Nb1 Se1 (P-6m2) by PBEsol => cell volume per atom 17.3 Å³/atom
Al1 C2 Cr2 Ta1 (P63/mmc) by PET-OMat-S (machine-learned potential) => cell volume per atom 11.6 Å³/atom
C8 Si3 Sn3 (R3m), at 6 gigapascals by PET-MAD-S 1.6 (machine-learned potential) => cell volume per atom 11.8 Å³/atom
Ca1 Te6 Zn5 (P-31m) by HSE06 => cell volume per atom 25.3 Å³/atom
Ra1 Se4 Zn3 (P3121) by r2SCAN+rVV10 => cell volume per atom 26.1 Å³/atom
Si2 Th3 (P4/mbm) by r2SCAN => cell volume per atom 25.7 Å³/atom; vs measured: volume = 25.50 Å³/atom (diffraction)
Al1 Ga2 Pd4 Sc1 (P4/mmm) by OFR2 => cell volume per atom 14.9 Å³/atom
Br6 Na1 Os1 Tl1 (P-31c) by r2SCAN+rVV10 => cell volume per atom 31.6 Å³/atom